DFT results

Calculations on Mg1 O7 Sb2 Zn1 (C2) with MACE-MPA-0 (machine-learned potential) yield a V/N of 14.5 Å³/atom.
With PET-OMat-S (machine-learned potential), we obtain for CuAu-ordered Ga2PAs (-1% isotropic strain within the (001) plane) a V/N of 22.0 Å³/atom.
With PBEsol, we obtain for Cr2 V1 (Fd-3m) a V/N of 12.1 Å³/atom.
With HSE06, we obtain for Ca3TeO6 (P21/c) a V/N of 13.0 Å³/atom.
Calculations on C13H18BrNO (P21) with r²SCAN+rVV10 yield a V/N of 9.0 Å³/atom.
Calculations on ScW2Al4 (I4/mmm) with r2SCAN yield a V/N of 16.5 Å³/atom.
Calculations on CdPdPtGe2 (I-4m2) with HSE12 yield a V/N of 18.3 Å³/atom.
Calculations on Ag3 Al10 Cu2 Pt1 (Amm2) with EAM (force field) yield a V/N of 15.9 Å³/atom.
With r²SCAN+rVV10, we obtain for Br5 Cl2 Cs3 Ge2 (I4/mmm) a V/N of 34.9 Å³/atom.
Calculations on B2 Fe1 Os4 Sc2 W1 (P4/mbm) with r2SCAN yield a V/N of 13.3 Å³/atom.
With r2SCAN, we obtain for NiGe (P63/mmc) a V/N of 13.8 Å³/atom. In the lab, NiGe (Pnma) shows a volume of 13.40 Å³/atom (diffraction).
With PET-OMAD-S (machine-learned potential), we obtain for B2 Ir2 Sr1 (Fddd) (+3% isotropic strain within the (001) plane) a V/N of 15.5 Å³/atom. In experiments on unstrained B2 Ir2 Sr1 (Fddd), the volume is 15.19 Å³/atom (diffraction).
Calculations on LiBr·H2O (Cmcm) with r2SCAN yield a V/N of 12.7 Å³/atom. Experimentally, it has a volume of 12.80 Å³/atom (diffraction).
Calculations on Cr1 Rb3 S4 (I-43m) with PBEsol yield a V/N of 29.9 Å³/atom.
With r2SCAN, we obtain for magnesium metal (Mg) (I4/mmm) a V/N of 22.5 Å³/atom. Experimentally, Mg (P63/mmc) has a volume of 23.79 Å³/atom (diffraction).
Calculations on Hg4Te2SeS (I-42m) with r²SCAN+rVV10 yield a V/N of 30.9 Å³/atom.
Calculations on C16H11N5O7 (P-1) with r²SCAN+rVV10 yield a V/N of 9.6 Å³/atom.
Calculations on RhGa3 (P42/mnm) with rev-vdW-DF2 yield a V/N of 17.7 Å³/atom. When RhGa3 (Cmc21) is measured, the volume is 15.56 Å³/atom (diffraction).
Calculations on Ge2 Ta3 (P4/mbm) with r2SCAN yield a V/N of 16.5 Å³/atom.
With MACE-MPA-0 (machine-learned potential), we obtain for B2 CoFe a V/N of 11.7 Å³/atom. In experiments on it, the volume is 11.66 Å³/atom (diffraction).
Calculations on Ag1 Br6 K2 La1 (P2_1/c) with r²SCAN+rVV10 yield a V/N of 32.7 Å³/atom.
With r²SCAN+U, we obtain for Ba2 Cr2 F11 Tl1 (I4/mmm) a V/N of 16.7 Å³/atom.
With r2SCAN, we obtain for BaLu2S4 (Pnma) a V/N of 24.6 Å³/atom. When it is measured, the volume is 24.44 Å³/atom (293 K, diffraction).
Calculations on Si4 Sr3 (Immm) with r2SCAN yield a V/N of 25.5 Å³/atom.